Calculations on rubidium gold iodide (Rb$_{3}$AuI$_{2}$) (space group I4/mmm) with DFT-r2SCAN yield a volume of 48.2 Å³ per atom. Calculations on C$_{14}$H$_{10}$BrN$_{3}$ (space group Cc) with r2SCAN+rVV10 yield a mean Bader charge (C) of 0.14 e, a mean Bader charge (H) of 0.11 e, a mean Bader charge (N) of -0.99 e and a mean Bader charge (Br) of -0.11 e. Calculations on SrC$_{2}$O$_{2}$N$_{2}$ (space group R3c) with Boltzmann equation in r2SCAN yield a mean width of the phonons, as a share of their frequency, at 300 K by the Boltzmann equation in r2SCAN of 8.86 %. Calculations on rock-salt LaS (space group Fm-3m) with optB86b-vdW yield an isotropic shear modulus of 41.3 GPa, an isotropic Young's modulus of 107 GPa, an isotropic Poisson's ratio of 0.294, an elastic constant C11 of 213 GPa, an elastic constant C12 of 23.4 GPa and an elastic constant C13 of 23.4 GPa. With RPA@r2SCAN, we obtain for CsCl-type YAs (space group Pm-3m) a formation energy of -1.20 eV per atom. In experiments on YAs (Fm-3m), the formation enthalpy is -1.68 eV/atom (298 K, thermochemical tables). With DFT-r2SCAN, we obtain for the (0001) face of intermetallic Hf$_{3}$NbAl$_{8}$ (space group R3m) (outermost layer Hf, subsurface Al and Nb) a work function of 3.59 eV. Calculations on monolayer BiOI on TiN(100) with r2SCAN+rVV10 yield a unrelaxed work of separation of 0.533 J/m², a spacing of 3.215 Å, a work function of the contact of 2.836 eV and a change of vacuum level on adding the sheet of 1.135 eV. With r2SCAN+rVV10 with HSE06 band edges, we obtain for F on S's site in Rb2SrThS4 (space group P2/m) (site 2m at 0.26 0 0.7, in the growth that favours it most) (remark: further charges may be stable) a formation energy with Fermi level at valence band top (charge +1) of -2.23 eV and a formation energy with Fermi level at valence band top (charge 0) of 0.63 eV. Calculations on a neutral oxygen vacancy in chromium oxide (Cr$_{2}$O$_{3}$) (space group R$\bar{3}$c) (O-rich) with r2SCAN+U yield a change of net moment of 0.0 μB. Calculations on a film of TaZn on Al$_{2}$O$_{3}$ with DFT-r2SCAN (remark: a learned potential made the glass; this method failed a lab check: effective work function on HfO₂) yield an effective work function of 3.95 eV. With r2SCAN+U shifted to the HSE06 gap, we obtain for Ba4NiTa10O30 (space group C2) an onset of direct absorption at 1 per μm of 4.33 eV, a calculated onset above band gap of 0.40 eV, an onset of direct absorption at 10 per μm of 4.93 eV, a direct absorption at 589 nm of 0.00 per μm and an efficiency of an ideal solar cell 0.5 μm thick by direct absorption of 0.0 %. With r2SCAN+rVV10, we obtain for RbBBr$_{4}$ (space group Pmn2$_{1}$) an energy above hull of 16 meV/atom, a cohesive energy of 3.24 eV/atom and a density of 3.57 g/cm³. With DFT-r2SCAN, we obtain for intermetallic Ta$_{6}$PtSn (space group Pm$\bar{3}$) an interband ε2 (0.5 eV) of 87, an interband ε2 (0.75 eV) of 39, an interband ε2 (1 eV) of 31, an interband ε2 (1.25 eV) of 36, an interband ε2 (1.5 eV) of 39 and an interband ε2 (2 eV) of 37. Calculations on thorium aluminum hydride (Th$_{8}$Al$_{4}$H$_{11}$) (space group P$\bar{4}$2m) with DFT-r2SCAN yield a plasma frequency of 1.32 eV, a rms Fermi velocity of 2.15 ×10⁵ m/s, a resistivity times mean free path of 65.2 ×10⁻¹⁶ Ω m², a lowest plasma frequency of 1.16 eV, a highest plasma frequency of 1.40 eV and a resistivity times mean free path along best axis of 57.9 ×10⁻¹⁶ Ω m². Calculations on HfRu on AlGaN$_{2}$(10$\bar{1}$0) with DFT-r2SCAN yield an interface energy of 1.24 J/m². With r2SCAN+rVV10, we obtain for MnSbS$_{2}$Cl (space group Pnma) a hole mass (along a) of 1.8 m_e, a hole mass (along b) of 2.1 m_e and a hole mass (along c) of 4.6 m_e. With DFT-r2SCAN, we obtain for aluminum titanium vanadium sulfide (AlTi$_{2}$V$_{2}$S$_{8}$) (space group Imm2) an electron effective mass of 0.87 electron masses. Calculations on the single-layer ZrS$_{2}$/Cu(111) interface with r2SCAN+rVV10 yield a unrelaxed work of separation of 1.126 J/m², a spacing of 2.183 Å, a work function of the contact of 4.909 eV and a change of vacuum level on adding the sheet of 0.297 eV. Calculations on BaLa2PdO5 (space group P4/mbm) with an optimally tuned hybrid (PBE-based, with a spin-orbit correction) yield a calculated excess of the least direct gap over the band gap, by the optimally tuned hybrid of 0.02 eV. Calculations on the (011) face of barium gallium selenide (BaGa$_{2}$Se$_{4}$) (space group Cccm) (outermost layer 2 Se, subsurface BaGa$_{2}$, from the bulk band edges) with DFT-HSE06 yield a surface electron affinity of 3.60 eV. With DFT-r2SCAN, we obtain for intermetallic V$_{2}$Co$_{9}$Ga (space group P4/mmm) a permittivity at 633 nm (ε1) of -11 and a permittivity at 633 nm (ε2) of 41. Calculations on the (0001) face of lanthanum iridium iodide (La$_{4}$Ir$_{2}$I) (space group R$\bar{3}$m) with RPBE yield an adsorption energy of N by RPBE of -0.58 eV. Calculations on C$_{14}$H$_{18}$Br$_{2}$I$_{2}$N$_{2}$ (space group P$\bar{1}$) with r2SCAN+rVV10 yield a quadrupole coupling size (Br) of 358 MHz and a highest NQR line (Br) of 179 MHz. With DFT-r2SCAN, we obtain for Ho(SeO3)Cl (space group Pnma) (at 600 K) a frequency below which heat is carried in 100 nm grains (50%) of 46 cm-1 and a frequency below which heat is carried in 100 nm grains (90%) of 202 cm-1. Calculations on LaSnGe (space group Cmcm) with DFT-r2SCAN yield a mean Bader basin volume (La) of 24.4 Å³, a mean Bader basin volume (Sn) of 31.9 Å³ and a mean Bader basin volume (Ge) of 25.1 Å³. With r2SCAN + spin-orbit coupling, we obtain for electrons in Sr$_{2}$PN$_{3}$ (space group Cmce) a highest power factor over relaxation time (with a coefficient of at least 100 microvolt per K, 300 K) of 6.6 ×10¹⁰ W/(m K² s). With r2SCAN + spin-orbit coupling, we obtain for AgIn$_{2}$AsS$_{2}$ (space group I$\bar{4}$m2) (remark: The undoped crystal's own electrons and holes change the coefficient by 10 μV/K or more up to 10¹⁹ per cm³ at 600 K and up to 10²⁰ at 900 K, and the second set's often at heavier doping and lower temperature too. Those values, of which some even have their sign reversed, hang on the gap, and on giving electrons and holes the same relaxation time. r2SCAN usually makes a gap too narrow. HSE06 gives these bands a gap of 0.77 eV) a undoped Seebeck coefficient with scattering by density of states (300 K) of -407 μV/K, a undoped Seebeck coefficient with scattering by density of states (600 K) of -185 μV/K and a undoped Seebeck coefficient with scattering by density of states (900 K) of -120 μV/K. Calculations on strontium tin selenide (SrSnSe$_{3}$) (space group Pnma) with r2SCAN+rVV10 yield a volume of 25.8 Å³ per atom. Calculations on potassium thallium uranium telluride (KTl$_{3}$U$_{2}$Te$_{6}$) (space group C2/m) with r2SCAN+rVV10 yield a field gradient Vzz (K) of 1.29 ×10²¹ V/m², a field gradient's asymmetry (K) of 0.72, a quadrupole coupling size (K) of 1.88 MHz and a highest NQR line (K) of 1.01 MHz. With PET-OMat-S (machine-learned potential), we obtain for AgMnSe2 (space group R3m) (remark: not the ground state) a formation energy of -0.30 eV per atom. Calculations on HgZn5S6 (space group C222) with DFT-HSE06 yield a calculated smallest direct gap of 2.637 eV. With DFT-r2SCAN, we obtain for TaV2Mo6 (space group P-1) a volume of 15.3 Å³ per atom.